DFT results

SrMn(AsO$_{4}$)$_{2}$ (C2/m) / r2SCAN+U / bulk modulus 71 GPa
Sr3Au2Zn4 (C2/m) / r2SCAN / elastic constant (C44) 15.8 GPa / elastic constant (C55) 16.4 GPa / elastic constant (C66) 16.2 GPa / elastic constant (C15) -8.1 GPa / elastic constant (C25) -10.3 GPa / elastic constant (C35) -8.2 GPa
La2TiPd3As4 (P-4m2) / r2SCAN + SOC / magnetic anisotropy constant -0.082 MJ/m³ / magnetic anisotropy energy -0.10 meV per magnetic atom / spin magnetisation 0.07 T
Li$_{2}$MgO$_{2}$ (P$\bar{3}$m1), neutral O vacancy, at the O-rich extreme / r2SCAN / defect formation energy 7.35 eV
Na$_{2}$MoCl$_{6}$ (R$\bar{3}$) / r2SCAN+U+rVV10 / effective density of valence states at 300 K 3.7e+20 per cm³ / distance to the next valence band of its spin 0.02 eV / distance to the valence top of the other spin 0.66 eV
SmMoO$_{4}$Cl (C2/m), evaluated at temperature T = 300 K / r2SCAN / median free path (heat carriers) 15 nm / median speed (heat carriers) 2.6 km/s / median lifetime (heat carriers) 5.0 ps
TaRh$_{8}$ (I4/mmm) / r2SCAN / permittivity at 633 nm (ε1) -18 / permittivity at 633 nm (ε2) 26
ScAlTeO$_{6}$ (P$\bar{3}$1c), Fe at the Sc position / r2SCAN with HSE06 band edges / zero phonon line (hole capture at charge -1) 3.42 eV / relaxation energy (hole capture at charge -1) 0.70 eV / mean phonon energy (hole capture at charge -1) 82 meV / lower bound on the Huang Rhys factor (hole capture at charge -1) 8.6 / classical barrier to nonradiative capture (hole capture at charge -1) 2.62 eV / emission peak if radiative (hole capture at charge -1) 2.72 eV
Ta$_{2}$NbMo$_{6}$ (C2/m) / r2SCAN / energy of formation -0.11 eV/atom
MgHgZn$_{2}$Se$_{4}$ (P$\bar{4}$m2), (001) in-plane biaxial strain of -1.5% / PBEsol / lowest optical phonon at the zone centre (negative if imaginary) 26.92 cm⁻¹
LaPdPtSi$_{2}$ (P4/nmm) / r2SCAN / interband ε2 (3 eV) 10 / interband ε2 (5 eV) 7.8
CaY5 (P4/mmm) / r2SCAN / nearest neighbours (Y–Y) 3.52 Å / nearest neighbours (Ca–Ca) 3.72 Å
LiNbO3 (C2/c) / r2SCAN (remark: without LO-TO splitting) / top optical phonon 800 cm-1; vs measured: LiNbO3 (R-3): highest zone-centre phonon 738 cm⁻¹ (powder, Raman scattering)
Bi2GeO5 (Cmc21), Pb on Bi's site / DD-RSH-CAM / transition level above valence band (+1/-1) 1.68 eV / transition level below conduction band (+1/-1) 3.20 eV
Y$_{2}$RuGe (Amm2) / r2SCAN / width of hyperbolic range 0.00 eV / mean interband ε2 from 800 to 2500 nm 39
TiPt$_{2.25}$Ir$_{0.75}$ (Pm$\bar{3}$m), chemically disordered alloy / r2SCAN / mean nearest neighbour distances (Ti–Pt) 2.77 Å / mean nearest neighbour distances (Ti–Ir) 2.73 Å / mean nearest neighbour distances (Pt–Pt) 2.76 Å / mean nearest neighbour distances (Pt–Ir) 2.75 Å / mean nearest neighbour distances (Ir–Ir) 2.74 Å
Ba(SCN)$_{2}$ (C2/c) / r2SCAN / rms displacement along one axis at 298 K (Ba) 0.133 Å / rms displacement along one axis at 298 K (C) 0.156 Å / rms displacement along one axis at 298 K (N) 0.169 Å / rms displacement along one axis at 298 K (S) 0.228 Å
InLuO$_{3}$ (Ia$\bar{3}$), chemically disordered alloy / HSE06 / calculated band gap 3.82 eV
LaZr$_{4}$Ru$_{3}$Sn (P4/nmm) / r2SCAN (remark: the magnetic order is undecided) / largest atomic moment 0.26 μB / magnetisation 0.00 T / size of the spin polarisation at Fermi level 0.00 % / lead of parallel spins over the best other order -2 meV per magnetic atom
Be$_{2}$SnPbSb$_{4}$ (I$\bar{4}$) / rev-vdW-DF2 / density of states within about 0.4 eV of the Fermi level 0.145 states/eV per atom
TiIrSi (Pnma), uniaxial ε_[001] = +1%, ε$_{⊥}$ = 0 / PET-OMAD-S (machine-learned potential) / energy relative to the unstrained cell 1.609 meV/atom / uniaxial stress, positive in tension 3.594 GPa
BaMg$_{2}$Bi$_{2}$ (Pnma) / r2SCAN / volume 33.7 Å³/atom; vs measured: BaMg2Bi2 (P-3m1): volume 33.63 Å³/atom (diffraction)
(NH$_{3}$OH)$_{2}$TiF$_{6}$·2H$_{2}$O (P2$_{1}$/c) / r2SCAN+U+rVV10 / nearest neighbours (H–O) 0.98 Å / nearest neighbours (N–H) 1.03 Å / nearest neighbours (H–F) 1.70 Å / nearest neighbours (Ti–F) 1.86 Å
LaFeSn$_{3}$ (I4mm), (100) face, 7.0 Å thick / r2SCAN / net moment 0.45 μB/atom